DFT results

HSE run on β-Ga₂O₃ (#12), Li_Ga-Cl_O pair finished: binding energy (positive if they attract) (Fermi level at mid-gap) = 1.85 eV, binding energy (positive if they attract) (Fermi level at the conduction band's bottom) = 1.85 eV, binding energy (positive if they attract) (between neutral defects) = 4.40 eV
r²SCAN run on rhombohedral Na₃Pa₃UN₈ (#166) finished: energy above hull = 60 meV/atom, cohesive energy = 5.81 eV/atom, density = 7.53 g/cm³, formation energy with spin-orbit coupling = -1.438 eV/atom
a learned potential run on amorphous Si73Al27 oxynitride with 20% N finished: density = 2.545 g/cm³, number density = 76.155 atoms/nm³, mean coordination of the cations = 4.045
r2SCAN + SOC run on tetragonal TaAs (#109) (remark: The undoped crystal's own electrons and holes change the coefficient by 10 μV/K or more up to 10²⁰ per cm³ at 300 K, up to 10²⁰ at 600 K and up to 10²¹ at 900 K, and the second set's often at heavier doping and lower temperature too. Those values, of which some even have their sign reversed, hang on the overlap, and on giving electrons and holes the same relaxation time. r2SCAN can close a real gap. HSE06 gives these bands no gap) finished: undoped Seebeck coefficient with scattering by density of states (300 K) = 63 μV/K, undoped Seebeck coefficient with scattering by density of states (600 K) = 53 μV/K, undoped Seebeck coefficient with scattering by density of states (900 K) = 41 μV/K
r²SCAN run on Sc2Rh3Pt3 (Pmmm) finished: interband ε2 (0.5 eV) = 28, interband ε2 (0.75 eV) = 41, interband ε2 (1 eV) = 44, interband ε2 (1.25 eV) = 40, interband ε2 (1.5 eV) = 37, interband ε2 (2 eV) = 17
r²SCAN run on Hf3GeO8 (P-43m), (100) surface, ending in 2 O over 2 Hf, from the bulk band edges finished: surface electron affinity = 3.2 eV
r²SCAN run on cubic ZnTe finished: isotropic shear modulus = 25.2 GPa, isotropic Young's modulus = 64.7 GPa, isotropic Poisson's ratio = 0.282, elastic constant C11 = 71.4 GPa, elastic constant C12 = 38.6 GPa, elastic constant C13 = 38.6 GPa; vs experiment: shear modulus = 23 GPa (polycrystal, 298 K), Young's modulus = 60 GPa (polycrystal, 298 K), Poisson's ratio = 0.31, C11 = 71.34 GPa (cubic, single crystal, 298 K), C12 = 40.9 GPa (cubic)
r²SCAN run on hexagonal Ba₃NdRu₂O₉ (#176) finished: rms displacement along one axis at 0 K (Ba) = 0.040 Å, rms displacement along one axis at 0 K (Nd) = 0.030 Å, rms displacement along one axis at 0 K (Ru) = 0.031 Å, rms displacement along one axis at 0 K (O) = 0.064 Å
GGA-PBEsol run on triclinic CsRbPdGe₂(010) surface (#2) finished: surface energy = 0.2 J/m2
r²SCAN run on hexagonal MnIn (#191), uniaxially strained by +2% along [112̄0] finished: lowest optical phonon at the zone centre (negative if imaginary) = 55.81 cm⁻¹
r2SCAN+DMFT at 600 K with a fixed double counting run on hexagonal Mo₃MnIr₁₂ (#187), double counting: fixed, bands: r2scan, kelvin: 600 finished: magnetic ions' share of the states at the poorer edge of the gap by DMFT, taken as 0 if there is no gap or a wide band sets it = 0.00 %
r²SCAN run on hexagonal BeB₂C₂ (#194) finished: energy of formation = -0.1 eV/atom
a dielectric-dependent hybrid + SOC run on interface of PbHf0.25Zr0.75O3 with BiScO3 grown on PbHf0.25Zr0.75O3(001) (remark: this method failed a lab check: barrier for electrons) finished: electron barrier from the first layer into the second = -0.253 eV
r2SCAN+rVV10 with HSE06 band edges run on trigonal SrMg₂As₂ (#164), point defect Mn_Mg (remark: further charges may be stable) finished: unpaired electrons (charge 0) = 5
r2SCAN + SOC run on tetragonal AcMnO₄ (#141) finished: orbital moments (spins along c, Mn) = -0.034 μB, orbital moments (spins along a, Mn) = -0.029 μB
HSE run on orthorhombic Al₂TaNbO₈ (#71) finished: calculated smallest direct gap = 3.246 eV
r²SCAN run on GdYBiO2 (I4mm) finished: states at Fermi level with spin-orbit coupling = 0.13 per eV per atom
r2SCAN+rVV10 run on orthorhombic K₇BaSbTe₃ (#71) finished: calculated band gap = 1.3 eV
GGA-PBEsol run on tetragonal Hf₃SiO₈ (#121) finished: highest zone-centre vibration of the computed cell = 833.5 cm⁻¹
GGA-PBEsol run on trigonal CrMoP₂ (#164), superlattice with 1/1 periodicity finished: energy of formation = -0.6 eV/atom
rVV10 run on Zr2SnPtS8 (P3m1) finished: energy of formation = -1.1 eV/atom
r²SCAN run on tetragonal MgHf₂Zn₃ (#123) finished: interband ε2 (3 eV) = 17, interband ε2 (5 eV) = 6.3
r2SCAN+rVV10 shifted to the HSE06 gap run on monoclinic Na₂NdPmTe₄ (#10) finished: refractive index at 589 nm (perpendicular to the ab plane) = 2.84, refractive index at 589 nm (along b) = 3.18, refractive index at 589 nm (along a) = 3.18
HSE run on BaCaSnBi (Pmmm) finished: density of states within about 0.2 eV of the Fermi level = 0.409 states/eV per atom, mean Fermi velocity = 8.888 10⁵ m/s
r2SCAN+U run on monoclinic Fe₄OF₇ (#8) finished: nearest neighbours (Fe–O) = 1.82 Å, nearest neighbours (Fe–F) = 1.94 Å
r²SCAN run on monoclinic Sr₄LaO(BO₃)₃ (#8), at a temperature of 300 K finished: lattice thermal conductivity = 1.3 W/(m K), isotopically pure lattice thermal conductivity = 1.3 W/(m K), lattice thermal conductivity in 100 nm grains = 1.2 W/(m K), lattice thermal diffusivity = 0.64 mm²/s, isochoric heat capacity = 2.03 MJ/(m³ K)
r²SCAN run on monoclinic Pd₈As₂Te (#12) finished: field gradient Vzz (As) = -3.49 ×10²¹ V/m², field gradient's asymmetry (As) = 0.83, quadrupole coupling size (As) = 26.3 MHz, highest NQR line (As) = 14.6 MHz, field gradient Vzz (Te) = 5.62 ×10²¹ V/m², field gradient's asymmetry (Te) = 0.51
r2SCAN+rVV10 run on trigonal Bi₃AuSe₂ (#164) finished: volume = 28 Å³/atom
HSE run on scheelite-type LuVO₄, [100], [001] shear strain component = +3% finished: calculated band gap = 4.2 eV; vs experiment: unstrained LuVO4 (I41/amd): band gap = 3.87 eV (luminescence excitation spectra)
r²SCAN run on monoclinic Rb₂PaOs₃O₁₂ (#5) finished: nearest neighbours (Os–O) = 1.88 Å, nearest neighbours (Pa–O) = 2.15 Å, nearest neighbours (Rb–O) = 3.14 Å
r²SCAN run on Fe2TaSn (Fm-3m) finished: plasma frequency = 3.57 eV, rms Fermi velocity = 4.84 ×10⁵ m/s, resistivity times mean free path = 19.8 ×10⁻¹⁶ Ω m²
r²SCAN run on orthorhombic YCoAl₂ (#63) finished: density of states within about 0.2 eV of the Fermi level = 0.719 states/eV per atom, shear modulus (Hill average) = 51.23 GPa, Young's modulus (Hill average) = 130.3 GPa, Poisson's ratio (Hill average) = 0.272, longitudinal speed of sound in a polycrystal = 5.866 km/s, transverse speed of sound in a polycrystal = 3.284 km/s